| crystal | space group | system | experiment | theory | remark | result |
|---|---|---|---|---|---|---|
| β-Al0.5In0.25Ga1.25O3–β-Al0.25In0.25Ga1.5O3 heterointerface on β-Ga2O3(001) | - | - | - | a dielectric-dependent hybrid + spin-orbit coupling | - | conduction band offset E_c(β-Al0.25In0.25Ga1.5O3) − E_c(β-Al0.5In0.25Ga1.25O3) -0.180 eV; calculated band gap E_g of β-Al0.5In0.25Ga1.25O3 5.159 eV; calculated band gap E_g of β-Al0.25In0.25Ga1.5O3 5.036 eV |
| MnAu5Al2 | No. 55 | - | - | r²SCAN | - | number of 3d electrons per manganese atom in filled states 5.5; normalized first moment of the occupied Mn 3d projected density of states about E_F -3.45 eV; number of 5d electrons per gold atom in filled states 9.7; normalized first moment of the occupied Au 5d projected density of states about E_F -5.27 eV; number of 3p electrons per aluminum atom in filled states 2.5; normalized first moment of the occupied Al 3p projected density of states about E_F -4.50 eV |
| P6_3mc MgTe(10-10) deposited on Fm-3m PbSe(111) | - | - | - | r²SCAN+rVV10 | - | work of interfacial separation 0.596 J/m2; minimum interfacial distance 2.64 Å; interface dipole barrier 1.08 eV |
| Au2In3Ga | No. 115 | - | - | r²SCAN | - | shear modulus 20.7 GPa; Young's modulus (Y) 56.5 GPa; Poisson's ratio 0.37; density 9.90 g cm⁻³; bulk modulus (K) 72.0 GPa; A_U 0.08 |
| ZrNbO4 | No. 109 | - | - | r²SCAN | - | colour parameter L* 35; color coordinate a* 5; CIE b* -4; CIE 1976 a,b chroma 6 |
| Y4PtAuSe2 | No. 10 | - | - | r²SCAN+rVV10 | - | calculated band gap E_g 0.0 eV |
| Lu2Y2C3 | I213 | temperature: 600, bands: hse06, carriers: holes, doping: 19 | - | strained cells' levels (r²SCAN, without spin-orbit coupling) | - | hole deformation potential 1.2 eV |
| SrGaB2S6 | No. 148 | - | - | SevenNet-0 (machine-learned potential) | - | elastic stiffness coefficient c44 12.10 GPa; max. Γ phonon freq. (computed cell) 771.0 cm^-1; Voigt-Reuss-Hill Poisson ratio ν_VRH 0.399; v_L (polycrystal) 4.597 km/s; isotropic aggregate V_S 1.888 km/s; Θ_D (elastic) 227.2 K |
| NaCaIrH6 | No. 129 | (001) plane strained biaxially by -0.8% | - | mBJ | - | calculated min. direct gap 4.132 eV |
| P-4m2 Ga2AsP(100) [zincblende (110)]/R-3m La2GeI2(0001) heterointerface | - | - | - | r²SCAN+rVV10 with HSE06 band edges | - | valence band offset E_v(Ga2AsP) − E_v(La2GeI2) -0.04 eV; conduction band offset E_c(Ga2AsP) − E_c(La2GeI2) 1.09 eV |
| Y2FePt3Ge4 | No. 115 | - | - | r²SCAN | - | DOS at the Fermi level (SOC included) 0.44 per eV per atom |
| Ti3CSe | No. 63 | - | - | r²SCAN | - | colour parameter L* 76; color coordinate a* 3; CIE b* 6; CIE 1976 a,b chroma 7 |
| NaBa3TaO6 | R-3c | Ba vacancy, in the growth that favours it most | - | r²SCAN with HSE06 band edges | - | defect formation energy at the valence band maximum (q = +2) 2.68 eV; defect formation energy at the valence band maximum (q = +1) 2.68 eV; defect formation energy at the valence band maximum (q = -1) 4.25 eV; defect formation energy at the valence band maximum (q = -2) 5.55 eV |
| HfOSe | No. 198 | - | - | r²SCAN | signs depend on the cell's orientation | electronic contribution to the Pockels coefficient r41 -1.84 pm/V |
| CdZn3O4 | Amm2 | - | CdZn3O4 (alloy, P63mc): band gap = 2.46 eV (film, near-band-edge luminescence) | HLE17 | - | calculated min. direct gap 1.894 eV |
| K2CdSb(SH)S3 | P-1 | - | - | r²SCAN+rVV10 | - | bulk-to-shear modulus ratio 2.06; P-wave velocity V_P 3.44 km/s; transverse speed of sound 1.87 km/s; average elastic wave velocity v_m 2.08 km/s; Θ_D 211 K; minimum lattice thermal conductivity 0.46 W/(m·K) |
| Ti6In2N | No. 139 | - | - | r²SCAN | - | number of 3d electrons per titanium atom in filled states 2.8; normalized first moment of the occupied Ti 3d projected density of states about E_F -1.39 eV; number of 5s electrons per indium atom in filled states 1.2; normalized first moment of the occupied In 5s projected density of states about E_F -6.48 eV; number of 5p electrons per indium atom in filled states 2.7; normalized first moment of the occupied In 5p projected density of states about E_F -2.44 eV |
| CaLa4N4 | I4/m | - | - | r²SCAN | - | spectral reflectance R(λ) at 450 nm 29 %; spectral reflectance R(λ) at 550 nm 23 %; spectral reflectance R(λ) at 633 nm 18 %; spectral reflectance R(λ) at 650 nm 19 % |
| Cr2Se3 | No. 163 | - | Cr2Se3 (R-3): volume = 19.49 Å³/atom (diffraction) | r²SCAN | - | atomic volume 20 Å^3/atom |
| Sb4O5Cl2 | No. 14 | electron carriers | - | HSE06 + spin-orbit coupling | - | maximum PF/τ at 300 K 5.4 ×10¹⁰ W/(m K² s); maximum PF/τ at 900 K 26 ×10¹⁰ W/(m K² s) |
| Hg2Zn3SeS3Te | No. 6 | - | - | Stillinger-Weber (force field) | - | atomic volume 24 Å^3/atom |
| CdZnMnTe3 | No. 44 | - | - | r²SCAN+rVV10 | - | energy above the hull (EAH) 18 meV per atom; E_coh 2.85 eV atom⁻¹; density 5.48 g cm⁻³; energy of formation including the spin-orbit interaction -0.512 eV atom⁻¹ |
| SrAlGeH | No. 156 | - | - | r²SCAN | - | frequency of the most intense IR-active phonon 825 cm^-1; IR intensity of the most intense mode 3668 km/mol; total IR intensity 7249 km/mol; highest polar LO phonon frequency 1375 cm^-1 |
| InNbO4 | No. 30 | electron carriers | - | r²SCAN + spin-orbit coupling | - | Seebeck coefficient S at T = 900 K and doping concentration 1e+18 cm⁻³ -838 uV/K; Seebeck coefficient S at T = 900 K and doping concentration 1e+19 cm⁻³ -640 uV/K; Seebeck coefficient S at T = 900 K and doping concentration 1e+20 cm⁻³ -441 uV/K; Seebeck coefficient S at T = 900 K and doping concentration 1e+21 cm⁻³ -242 uV/K |